Computed values

We ran GGA-PBEsol on orthorhombic In5 P4 Sb1 in #44 (biaxial ε_∥ = -3.6%, (100) plane) (remark: without LO-TO splitting) and found that its highest phonon wavenumber at q = 0 (without LO–TO splitting) is 348 cm⁻¹.
We ran LDA on monoclinic Br6 C4 in #12 (remark: without LO-TO splitting) and found that its highest phonon wavenumber at q = 0 (without LO–TO splitting) is 2230 cm⁻¹.
When hexagonal Cu3 Sn1 in #194 is calculated with GGA-PBEsol (remark: without LO-TO splitting), the highest phonon wavenumber at q = 0 (without LO–TO splitting) is 229 cm⁻¹.
When Ga2AlAsSb2 in Imm2 is calculated with GGA-PBEsol (remark: without LO-TO splitting), the highest phonon wavenumber at q = 0 (without LO–TO splitting) is 324 cm⁻¹.
We ran BEEF-vdW on rhombohedral zirconium diselenide in #166 (remark: without LO-TO splitting) and found that its highest phonon wavenumber at q = 0 (without LO–TO splitting) is 239 cm⁻¹.
We ran PET-OMat-S (machine-learned potential) on cubic Ir1 Ni1 in #221 (remark: without LO-TO splitting) and found that its highest phonon wavenumber at q = 0 (without LO–TO splitting) is 226 cm⁻¹.
When trigonal N2 Sr1 Zn2 in #164 is calculated with GGA-PBEsol (remark: without LO-TO splitting), the highest phonon wavenumber at q = 0 (without LO–TO splitting) is 459 cm⁻¹.
When trigonal Cl6 Cs2 Li1 Rh1 in #164 is calculated with vdW-DF3-opt2 (remark: without LO-TO splitting), the highest phonon wavenumber at q = 0 (without LO–TO splitting) is 349 cm⁻¹.
When orthorhombic Hf1 Mo1 Pt4 in #47 is calculated with PET-MAD-S 1.6 (machine-learned potential) (remark: without LO-TO splitting), the highest phonon wavenumber at q = 0 (without LO–TO splitting) is 185 cm⁻¹.
When WAs2 in C2/m (+1% biaxial strain in the (001) plane, other dimensions held) is calculated with GGA-PBEsol (remark: without LO-TO splitting), the highest phonon wavenumber at q = 0 (without LO–TO splitting) is 282 cm⁻¹.
When orthorhombic Al4 Cu1 Ni1 Rh2 in #38 is calculated with GGA-PBEsol (remark: without LO-TO splitting), the highest phonon wavenumber at q = 0 (without LO–TO splitting) is 374 cm⁻¹.
When orthorhombic Al1 Ga2 Y6 Zn3 in #71 (+3.6% [001] uniaxial strain) is calculated with PET-OMat-S (machine-learned potential) (remark: without LO-TO splitting), the highest phonon wavenumber at q = 0 (without LO–TO splitting) is 254 cm⁻¹.
We ran PET-OMat-S (machine-learned potential) on trigonal Ge1 Si4 Sn1 in #156 (remark: without LO-TO splitting) and found that its highest phonon wavenumber at q = 0 (without LO–TO splitting) is 460 cm⁻¹.
We ran HSEsol on B2 NiMn (+0.8% [110] uniaxial strain) (remark: without LO-TO splitting) and found that its highest phonon wavenumber at q = 0 (without LO–TO splitting) is 268 cm⁻¹.
We ran r²SCAN on FeSi-type chromium monosilicide (remark: without LO-TO splitting) and found that its highest phonon wavenumber at q = 0 (without LO–TO splitting) is 456 cm⁻¹.
When chalcostibite copper antimony disulfide in #62 is calculated with r²SCAN+D3 (remark: without LO-TO splitting), the highest phonon wavenumber at q = 0 (without LO–TO splitting) is 350 cm⁻¹. As measured, CuSbS2 (chalcostibite, Pnma) has a highest zone-centre phonon of 335 cm⁻¹ (film, Raman).
We ran r²SCAN+U+rVV10 on monoclinic H7 N2 O5 P1 V1 in #4 (remark: without LO-TO splitting) and found that its highest phonon wavenumber at q = 0 (without LO–TO splitting) is 3501 cm⁻¹.
When wurtzite beryllium oxide is calculated with r²SCAN (remark: without LO-TO splitting), the highest phonon wavenumber at q = 0 (without LO–TO splitting) is 897 cm⁻¹. In experiments on it, the highest zone-centre phonon is 1097 cm⁻¹ (bromellite, Raman).
When orthorhombic Bi2 O5 Ti1 in #36 is calculated with r²SCANh (remark: without LO-TO splitting), the highest phonon wavenumber at q = 0 (without LO–TO splitting) is 887 cm⁻¹.
When orthorhombic As1 Ni1 Sc2 in #38 (ε_biax = -3% in the (001) plane, all other strains zero) is calculated with HSE06 (remark: without LO-TO splitting), the highest phonon wavenumber at q = 0 (without LO–TO splitting) is 298 cm⁻¹.
When orthorhombic Cd5 S4 Se2 Zn1 in #25 is calculated with GGA-PBEsol (remark: without LO-TO splitting), the highest phonon wavenumber at q = 0 (without LO–TO splitting) is 294 cm⁻¹.
We ran r²SCAN+D3(BJ) on InCl2Br in C2/m (+1.5% shear strain between [010] and [001]) (remark: without LO-TO splitting) and found that its highest phonon wavenumber at q = 0 (without LO–TO splitting) is 282 cm⁻¹.
We ran PET-OMat-S (machine-learned potential) on rhombohedral Bi2 Ca1 Fe1 O6 in #146 (remark: without LO-TO splitting) and found that its highest phonon wavenumber at q = 0 (without LO–TO splitting) is 518 cm⁻¹.
When tetragonal Fe1 O4 Pd1 in #109 is calculated with r²SCAN+U (remark: without LO-TO splitting), the highest phonon wavenumber at q = 0 (without LO–TO splitting) is 700 cm⁻¹.